Computed values

| Formula | Symmetry | System | lab value | Functional | Remark | Result |
|---|---|---|---|---|---|---|
| O4Ti2V | Fdd2 | temperature: 900, grain: 50 | - | Boltzmann equation in r2SCAN+U | without scattering by spins | Tr(κph)/3 at 900 K from the phonon Boltzmann equation at the r2SCAN+U level 3.53 W/m-K; lowest directional κL at 900 K (r2SCAN+U, phonon BTE) 2.87 W/m-K; lattice thermal conductivity anisotropy κ_max/κ_min at 900 K (r2SCAN+U, BTE) 1.51; κl,avg (grain size 50 nm, 900 K, BTE/r2SCAN+U) 2.80 W/m-K |
| La2GaTe | R-3m | - | - | PET-MAD-S 1.6 (machine-learned potential) | - | atomic volume 33 Å³/atom |
| C13H8Br2ClN3O2 | P-1 | - | - | r2SCAN+rVV10 | - | distance to the convex hull 326 meV atom⁻¹; crystal binding energy relative to isolated atoms 5.03 eV/atom; mass per unit volume 2.13 g/cc |
| As2K2Si | Ibam | - | - | DFT (r2SCAN) | - | r2SCAN-BTE κl ∥ a at room temperature 1.12 W/m-K; lattice thermal cond. κ_latt ∥ b (T = 300 K, r2SCAN, Boltzmann eq.) 0.86 W/m-K; lattice thermal conductivity κL in the c direction at room temperature from the phonon BTE with the r2SCAN functional 2.79 W/m-K; phonon mean free path at 50% cumulative lattice thermal conductivity at room temperature (BTE, r2SCAN) 17.0 nm; directionally averaged lattice thermal conductivity κl at room temperature for a monoisotopic composition (Peierls–Boltzmann equation, r2SCAN) 1.61 W/m-K; fractional four-phonon contribution to the inverse lifetime of heat-carrying phonons at room temperature from Boltzmann transport theory at the r2SCAN level 12.0 % |
| ZrSi2 | Pnma | - | - | DFT (r2SCAN) | without LO-TO splitting | highest Γ-point phonon frequency 380 cm-1 |
| ordered Y2Mg0.5Zn0.5Ag | R-3m | - | - | DFT (r2SCAN) | - | elastic tensor component C11 96.4 GPa; elastic tensor component C12 48.7 GPa; elastic tensor component C13 38.3 GPa; elastic tensor component C33 107 GPa; elastic tensor component C44 21.4 GPa; elastic tensor component C14 -5.7 GPa |
| AsGe2PSe2 | P-1 | - | - | MACE-MPA-0+D3(BJ) (machine-learned potential) | - | Hill shear modulus 13.67 GPa; isotropic Young's modulus in the Voigt–Reuss–Hill (VRH) scheme 35.18 GPa; frequency of the highest optical mode at Γ in the computed cell 292.1 cm-1; Poisson's ratio from the Hill-averaged bulk and shear moduli 0.286 |
| CsVO3 | Pbcm | - | a = 5.393, b = 12.249, c = 5.786 Å (diffraction, on the paper's own axes) | rev-vdW-DF2 | - | unit-cell parameter a 5.429 Å; unit-cell edge length b 12.173 Å; lattice constant c 5.802 Å |